Experimental results

Task: give the experimental result for Ca2BN2Cl (Pnma, 24 atoms per cell, single crystal, single-crystal diffraction).
Answer: unit cell volume 406.6 Å³, or 16.94 Å³ per atom

Q: What unit cell volume has been measured for C8H8NO (P-1, Z = 2, 293 K, diffraction)?
A: 343.8 Å³, or 9.55 Å³ per atom.

Q: What unit cell volume has been measured for ThO2 (fcc, Fm-3m, Z = 4)?
A: 175.1 Å³, or 14.60 Å³ per atom.

Q: What unit cell volume has been measured for NiSnF6 (R-3, hexagonal axes, Z = 3, diffraction)?
A: 316.4 Å³, or 13.18 Å³ per atom.

Task: give the experimental result for Pu5Pt3 (Mn5Si3 type, P63/mcm, 16 atoms per cell, X-ray diffraction).
Answer: unit cell volume 380.5 Å³, or 23.78 Å³ per atom

Task: give the experimental result for GaPH4O6 (Pbca, Z = 8, diffraction).
Answer: unit cell volume 835.2 Å³, or 8.70 Å³ per atom

Q: What unit cell volume has been measured for PdAsSe (ullmannite type, P213, 12 atoms per cell, single crystal, synthetic, single-crystal XRD)?
A: 226.4 Å³, or 18.87 Å³ per atom.

Q: What unit cell volume has been measured for UNi2Al3 (P6/mmm, 6 atoms per cell, 295 K, neutron powder diffraction)?
A: 94.78 Å³, or 15.80 Å³ per atom.

Q: What unit cell volume has been measured for Mo3B2 (U3Si2 type, P4/mbm, Z = 2)?
A: 113.4 Å³, or 11.34 Å³ per atom.

Q: What unit cell volume has been measured for CdO (cubic, Fm-3m, 8 atoms per cell)?
A: 103.7 Å³, or 12.96 Å³ per atom.

Task: give the experimental result for NaZrS2 (Ia (α-NaFeO2 type), R-3m, hexagonal axes, 12 atoms per cell, X-ray powder diffraction).
Answer: unit cell volume 236.9 Å³, or 19.74 Å³ per atom

Q: What unit cell volume has been measured for FeSe (NiAs type, P63/mmc, Z = 2)?
A: 69.11 Å³, or 17.28 Å³ per atom.

Q: What unit cell volume has been measured for TiBi2 (Fddd, 48 atoms per cell, single crystal, 298 K, single-crystal X-ray diffraction)?
A: 1159 Å³, or 24.15 Å³ per atom.

Task: give the experimental result for B6O (R-3m, hexagonal axes, Z = 6, diffraction).
Answer: unit cell volume 309.5 Å³, or 7.37 Å³ per atom

Task: give the experimental result for H2C4O3 (P212121, Z = 4, 130 K, diffraction).
Answer: unit cell volume 413.2 Å³, or 11.48 Å³ per atom

Q: What unit cell volume has been measured for In2Mo6Se6 (P63/m, 14 atoms per cell)?
A: 306.6 Å³, or 21.90 Å³ per atom.